Calculated properties

| compound | symmetry | functional | Curie-Weiss temperature θCW [K] | experiment |
|---|---|---|---|---|
| tetragonal Fe4S5 | #85 | DFT-r2SCAN | -1900 | - |
| tetragonal BiCrSnO6 | #102 | r2SCAN+U | -29 | - |
| monoclinic Gd2(BO3)F3 | #14 | DFT-r2SCAN | -0.60 | - |
| monoclinic RbTlFeBr4 | #4 | r2SCAN+U+rVV10 | -4.9 | - |
| LiLa2FeO6 | R-3 | r2SCAN+U | -51 | - |
| monoclinic Sr2LuReO6 | #14 | DFT-r2SCAN | -6.9 | - |
| FeNbTe3 | P21/m | DFT-r2SCAN | -1090 | - |
| trigonal BaMo(PO4)2 | #147 | r2SCAN+U | 4.5 | BaMo(PO4)2 (C2/m): Curie-Weiss temperature -111 K (give or take 11, from the magnetic susceptibility, on a polycrystal) |
| SrVTeO6 | P312 | DFT-r2SCAN | -41 | - |
| MnFeSe2 | P-4m2 | DFT-r2SCAN | -1690 | - |
| triclinic Gd6NiCl10 | #2 | r2SCAN+rVV10 | -190 | - |
| CrVO4-type TiPO4 | #63 | r2SCAN+U | -105 | - |
| monoclinic Sc3ZrCo | #12 | DFT-r2SCAN | 6.9 | - |
| monoclinic Na3FeIn2O6 | #12 | r2SCAN+U | -11 | - |
| rhombohedral NaGdSe2 | #166 | r2SCAN+rVV10 | -10 | - |
| monoclinic Na2AuF6 | #14 | DFT-r2SCAN | -0.82 | - |
| tetragonal VNi9Si2 | #123 | DFT-r2SCAN | 36 | - |
| orthorhombic NiV2S5 | #63 | DFT-r2SCAN | 9.3 | - |
| tetragonal ScVCu4Zn2 | #123 | DFT-r2SCAN | -703 | - |
| orthorhombic GdTeAt | #59 | r2SCAN+rVV10 | -18 | - |
| orthorhombic CaLa2Fe3O9 | #62 | DFT-r2SCAN | -477 | - |
| monoclinic CsAcCoO4 | #11 | r2SCAN+U | -12 | - |
| triclinic MgCr2Sb2(PO4)4 | #2 | r2SCAN+U | 3.0 | - |
| monoclinic Ba2FeScO5 | #11 | r2SCAN+U | -34 | - |